First-principles data

Q: What does HSE06+D3 give for YCd4O(BO3)3 [Cm, monoclinic]?
A: The volume is 11.7 Å³/atom.
In the lab, it shows a volume of 11.94 Å³/atom (293 K, diffraction).

Q: What does r²SCAN give for Ni3Si2 [Cmcm]?
A: The volume is 11.1 Å³/atom.

Q: What does PET-MAD-S 1.6 (machine-learned potential) give for TaNb2Si2 [P4/mbm, tetragonal]?
A: The volume is 15.8 Å³/atom.

Q: What does r²SCAN+rVV10 give for C11H15N3OS [P-1, triclinic]?
A: The volume is 9.2 Å³/atom.

Task: estimate the HSE result for ZrTiNi2Si2 [R3m, rhombohedral].
Answer: volume 15.0 Å³/atom

Q: What does GGA-PBEsol give for Pt5Pd [P4/mmm, tetragonal]?
A: The volume is 14.9 Å³/atom.

Q: What does r²SCAN give for La2Ni3MnSi4 [P-4m2]?
A: The volume is 16.6 Å³/atom.

Q: What does GGA-PBEsol give for K2MoOCl5 [I4mm, tetragonal]?
A: The volume is 25.1 Å³/atom.
When K2MoOCl5 (Pnma) is measured, the volume is 25.21 Å³/atom (diffraction).

Q: What does HSE give for CsScS2 [P63/mmc, hexagonal]?
A: The volume is 25.8 Å³/atom.

Task: estimate the GGA-PBEsol result for LaTiGe [P4/nmm].
Answer: volume 22.3 Å³/atom

Q: What does r²SCAN+U give for SrCaCrF7 [Pnma, orthorhombic]?
A: The volume is 14.3 Å³/atom.

Task: estimate the r²SCAN result for Ba4CoCuAg2N2 [I4/mmm, tetragonal].
Answer: volume 24.3 Å³/atom

Task: estimate the GGA-PBEsol result for GaAl2N3 [I-4m2] (+0.8% uniaxial strain along [100]).
Answer: volume 10.8 Å³/atom

Task: estimate the r²SCAN result for La4Ag2N [P21/m].
Answer: volume 30.3 Å³/atom

Task: estimate the EAM (force field) result for CoNiPt2 [P-6m2, hexagonal].
Answer: volume 12.6 Å³/atom

Q: What does r²SCAN give for HfIrAu [I4mm]?
A: The volume is 17.5 Å³/atom.

Task: estimate the HSE result for Hf2ZrTiN4 [P4mm, tetragonal].
Answer: volume 11.2 Å³/atom

Q: What does r²SCAN give for Ga2MoO6 [Pbcn, orthorhombic]?
A: The volume is 10.2 Å³/atom.

Task: estimate the r²SCAN result for TiNi [P4/nmm].
Answer: volume 13.4 Å³/atom
Experiment gives TiNi (P21/m) a volume of 13.70 Å³/atom (diffraction).

Task: estimate the r²SCAN+rVV10 result for Ca3PbS4 [R-3m, rhombohedral].
Answer: volume 23.7 Å³/atom

Task: estimate the LDA+SOC result for PdGa6 [P4/mmm, tetragonal].
Answer: volume 17.1 Å³/atom

Task: estimate the r²SCAN result for Pt6Cu2Zn [P-31m, trigonal].
Answer: volume 14.3 Å³/atom

Task: estimate the r²SCAN+rVV10 result for PmTaBr8 [P2/c].
Answer: volume 33.7 Å³/atom

Task: estimate the GGA-PBEsol result for ZrNb2N3 [R32].
Answer: volume 10.8 Å³/atom